First-principles data

In the lab, YZnAsO (P4/nmm) shows a band gap of 1.9 eV (optical). HISS predicts that YZnAsO (R-3m) has a theoretical lowest direct band-gap energy E_dir of 1.770 eV.
DD-RSH-CAM+SOC gives Ba2ZrGeO6 (Fm-3m) (in the Ba2ZrSnO6 lattice) a theoretical lowest direct band-gap energy E_dir of 5.844 eV.
r2SCAN+D3(BJ)-ATM predicts that the (100) surface of AcHO2 (P21/m) (17.3 Å film) has a theoretical lowest direct band-gap energy E_dir of 3.777 eV.
LC-ωPBE predicts that HfZr2S5Te (P1) has a theoretical lowest direct band-gap energy E_dir of 6.488 eV.
DFT-HSE06 gives a Sc2Ga3AlN6(010) slab (Cmmm) (t_film = 6.4 Å) a theoretical lowest direct band-gap energy E_dir of 1.143 eV.
DFT-r2SCAN predicts that Mg2CuGaSe4 (I-42m) has a theoretical lowest direct band-gap energy E_dir of 1.431 eV.
DD-r2SCANH+SOC gives InGaSeTe (P3m1) (-1% biaxial strain in the (0001) plane) a theoretical lowest direct band-gap energy E_dir of 0.985 eV.
DFT-HSE06 predicts that InAlB2N4 (I-42m) has a theoretical lowest direct band-gap energy E_dir of 4.211 eV, a G_Hill of 152.1 GPa, a Young's modulus (Voigt–Reuss–Hill average) of 380.1 GPa, a second-order elastic constant C11 of 377.9 GPa, a second-order elastic constant C12 of 181.2 GPa and a second-order elastic constant C13 of 171.6 GPa.
In the lab, unstrained SiC (3C, F-43m) shows a smallest direct gap of 6.0 eV (298 K). DD-r2SCANH gives 10H-carborundum (P3m1) (ε_biax = +0.5% in the (10-10) plane) a theoretical lowest direct band-gap energy E_dir of 4.467 eV.
In experiments on unstrained CdSe (zinc blende, F-43m), the band gap is 1.71 eV. DFT-HSE06 predicts that zinc-blende cadmium(II) selenide (F-43m) (ε_biax = -1.2% in the (110) plane) has a theoretical lowest direct band-gap energy E_dir of 1.489 eV.
PBEsol+D3(BJ) gives Mg2HgZnS4 (Cm) ((010) in-plane biaxial strain of +3%, no out-of-plane cell relaxation) a theoretical lowest direct band-gap energy E_dir of 1.318 eV.
DFT (LDA) predicts that CsRb3Te2 (P-4m2) has a theoretical lowest direct band-gap energy E_dir of 1.771 eV.
SOGGA gives MgCd2WN4 (I-42m) (in the MgZn2WN4 lattice) a theoretical lowest direct band-gap energy E_dir of 2.687 eV.
In the lab, unstrained TiO2 (brookite, Pbca) shows a band gap of 3.2 eV (direct). M05-2X gives brookite titanium(IV) oxide (Pbca) (under uniaxial strain of -0.8% in the [001] direction) a theoretical lowest direct band-gap energy E_dir of 7.363 eV.
DFT-HSE06 gives OsAl2 (I4/mmm) a theoretical lowest direct band-gap energy E_dir of 2.082 eV.
HSEsol gives MgGa2Te4 (P-42m) a theoretical lowest direct band-gap energy E_dir of 1.345 eV and a median optical transition energy of 4.904 eV.
r2SCANh predicts that Y3ScGa4O12 (Pm) has a theoretical lowest direct band-gap energy E_dir of 5.720 eV.
HISS gives C9H10N2 (P21) a theoretical lowest direct band-gap energy E_dir of 5.577 eV and an orientationally averaged effective hole mass (harmonic average) of 2.934 m0.
Experiment gives unstrained KTaO3 (Pm-3m) a smallest direct gap of 4.15 eV (295 K, spectroscopic ellipsometry). DFT (LDA) predicts that perovskite potassium tantalum oxide (under uniaxial strain of +0.5% in the [110] direction) has a theoretical lowest direct band-gap energy E_dir of 2.668 eV.
Experiment gives In0.5Al0.5P (zincblende random alloy, F-43m) a smallest direct gap of 2.6 eV (film, low-temperature optical absorption). DFT-PBEsol gives InAlP2 (P3m1) (P = 4 GPa) a theoretical lowest direct band-gap energy E_dir of 1.748 eV.
DFT-PBEsol gives SrZnAsF (P4/nmm) (on the lattice of BaZnAsF) a theoretical lowest direct band-gap energy E_dir of 0.575 eV.
CAM-B3LYP predicts that SrCdAsI (R-3m) (ε_biax = -1% in the (0001) plane) (remark: doubtful: the k-mesh, or the interpolation on it, may be too coarse) has a theoretical lowest direct band-gap energy E_dir of 4.603 eV.
evGW@r2SCAN predicts that AlScIn2N4 (Cmmm) has a theoretical lowest direct band-gap energy E_dir of 2.140 eV.
HSE06@PBE gives K4HgP2 (R-3m) (ε_biax = -0.5% in the (11-20) plane) a theoretical lowest direct band-gap energy E_dir of 1.686 eV.
evGW0@PBEsol predicts that Cu3AuS2 (R32) (+3% uniaxial strain along [0001]) has a theoretical lowest direct band-gap energy E_dir of 1.819 eV.
r2SCAN+rVV10 predicts that BiHBrI (P3m1) has a theoretical lowest direct band-gap energy E_dir of 1.291 eV.
HSE06+D3 predicts that C6H5NO2 (P-1) has a theoretical lowest direct band-gap energy E_dir of 4.534 eV.
Experiment gives unstrained BaZrO3 (cubic perovskite, Pm-3m) a smallest direct gap of 5.3 eV (Gamma-Gamma). r2SCAN-L gives BaZrO3 (I4/mcm) (-1.5% biaxial strain in the (001) plane) a theoretical lowest direct band-gap energy E_dir of 3.525 eV.
N12 predicts that Sn3Pb3S2Te4 (Pm) (+1% strain along [100], no Poisson relaxation) (remark: doubtful: the gap is so narrow that the bands may be crossed or inverted) has a theoretical lowest direct band-gap energy E_dir of 0.156 eV.
MS1 gives BeMgZn2S4 (P-42m) ((100) in-plane biaxial strain of -1.5%, no out-of-plane cell relaxation) a theoretical lowest direct band-gap energy E_dir of 3.657 eV.
DFT-HSE06 gives Zn7Se5Te2 (R3m) a theoretical lowest direct band-gap energy E_dir of 1.510 eV.
DFT (LDA) predicts that K3Cu3As2 (R-3m) has a theoretical lowest direct band-gap energy E_dir of 1.082 eV.